{"compound": "Na2Ti2Sb2O", "space_group": "No. 139", "method": "PBEsol+DMFT at 600 K with a fixed double counting", "proportion of states on the magnetic ions at the poorer edge of the DMFT band gap, defined as 0 if the gap is absent or set by a broad band [%]": 0.0}
{"compound": "LaAuGe", "space_group": "No. 186", "system": "compare: elements", "method": "DFT-PBE", "DFT-PBE atomic volume [A^3/atom]": 24.10, "PBE formation energy [eV per atom]": -0.887, "experiment": "volume = 23.45 Å³/atom (diffraction)"}
{"compound": "YNi2GeP", "space_group": "I4mm", "method": "DFT-r2SCAN", "average volume per atom [A^3/atom]": 15}
{"compound": "B2C2N", "space_group": "No. 141", "method": "DFT-r2SCAN", "shear modulus G [GPa]": 355.1, "Young's modulus of elasticity [GPa]": 804}
{"compound": "TlBaO2Br", "space_group": "No. 63", "method": "DFT-HSE06", "calculated band-gap energy [eV]": 1.4}
{"compound": "Cs2SCl5", "space_group": "No. 123", "system": "gap: G0W0, wavelength: 589, thickness: 500", "method": "r²SCAN+rVV10 with independent particles and G0W0's gap, at long wavelengths", "zero-frequency IPA refractive index n(0)": 2.05, "independent-particle birefringence Δn in the long-wavelength limit": 0.328}
{"compound": "Hg2S", "space_group": "Pn-3m", "method": "LAK", "average volume per atom [A^3/atom]": 39}
{"compound": "Mg2CdCaSe4", "space_group": "No. 8", "system": "+1% biaxial strain in the (001) plane", "method": "SevenNet-l3i5 (machine-learned potential)", "strain-induced change in total energy [meV atom⁻¹]": 0.960, "average in-plane stress (σ_xx + σ_yy)/2 (tensile > 0) [GPa]": 0.516}
{"compound": "Na3O(N3)", "space_group": "No. 166", "method": "r²SCANh", "calculated band-gap energy [eV]": 3.7}
{"compound": "Pr4Sc3Rh5O18", "space_group": "No. 14", "method": "DFT-HSE06", "remark": "4f levels left out", "calculated smallest direct gap [eV]": 2.53}
{"compound": "Rb3LaBr6", "space_group": "No. 167", "method": "r²SCAN+rVV10", "density [g/cm3]": 3.65, "formation energy ΔE_cp relative to the most competing phases [meV atom⁻¹]": 48, "cohesive energy E_c [eV per atom]": 3.67}
{"compound": "GaAl3O6", "space_group": "No. 146", "system": "neutral oxygen vacancy (VO) (site 1 of 2), 40-atom cell", "method": "DFT-r2SCAN", "calculated largest energy gap near the Fermi level [eV]": 4.380, "calculated HOMO-LUMO gap [eV]": 4.380, "experiment": "GaAl3O6 (alloy, R-3c): band gap = 7.88 eV (film, XPS energy-loss onset)"}